potassium thallium telluride KTlTe2 (P63/mmc); r²SCAN+rVV10 (remark: without LO-TO splitting); highest Γ-point phonon frequency: 190 cm⁻¹
antifluorite Li2Te (Fm-3m); PBEsol (remark: without LO-TO splitting); highest Γ-point phonon frequency: 305 cm⁻¹
tetragonal ZrO2, +3% uniaxial strain along [110]; PBEsol (remark: without LO-TO splitting); highest Γ-point phonon frequency: 632 cm⁻¹ [experiment: unstrained ZrO2 (tetragonal, P42/nmc): highest zone-centre phonon = 648 cm⁻¹ (powder, Raman spectroscopy)]
lithium palladium chloride Li2PdCl4 (C2/m); r2SCAN (remark: without LO-TO splitting); highest Γ-point phonon frequency: 347 cm⁻¹
B2 YMg; PBEsol (remark: without LO-TO splitting); highest Γ-point phonon frequency: 229 cm⁻¹
NaBeF3 (P21/c); r²SCAN+rVV10 (remark: without LO-TO splitting); highest Γ-point phonon frequency: 1009 cm⁻¹
tetragonal TlInSe2 (I4/mcm); r²SCAN+rVV10 (remark: without LO-TO splitting); highest Γ-point phonon frequency: 235 cm⁻¹
mercury palladium selenide HgPdSe2 (C2/m); r²SCAN+rVV10 (remark: without LO-TO splitting); highest Γ-point phonon frequency: 231 cm⁻¹
hcp Y (P63/mmc); PBEsol (remark: without LO-TO splitting); highest Γ-point phonon frequency: 153 cm⁻¹
intermetallic AuAg (P4/mmm); PET-OMAD-S (machine-learned potential) (remark: without LO-TO splitting); highest Γ-point phonon frequency: 158 cm⁻¹
MoSi2-type Ti2Pd (I4/mmm), -0.75% biaxial strain in the (001) plane; MEAM (force field) (remark: doubtful: it relaxed to a cell whose proportions differ from the given one's by over 8%; without LO-TO splitting); highest Γ-point phonon frequency: 262 cm⁻¹
intermetallic NbW3 (Pm-3m); PBEsol (remark: without LO-TO splitting); highest Γ-point phonon frequency: 227 cm⁻¹
calcium palladium oxide Ca2PdO3 (Immm); PBEsol (remark: without LO-TO splitting); highest Γ-point phonon frequency: 742 cm⁻¹
AuCu3-type LuPt3; PET-OMat-S (machine-learned potential) (remark: without LO-TO splitting); highest Γ-point phonon frequency: 159 cm⁻¹
cuprite Cu2O, +0.5% biaxial strain in the (001) plane; PBEsol (remark: without LO-TO splitting); highest Γ-point phonon frequency: 655 cm⁻¹ [experiment: unstrained Cu2O (Pn-3m): highest zone-centre phonon = 79 meV (Γ4- (Γ15-) mode)]
calcium niobium oxide CaNb2O6 (C2/m); r²SCAN+rVV10 (remark: without LO-TO splitting); highest Γ-point phonon frequency: 864 cm⁻¹ [experiment: CaNb2O6 (Pbcn): highest zone-centre phonon = 904 cm⁻¹ (powder, FT-Raman at room temperature)]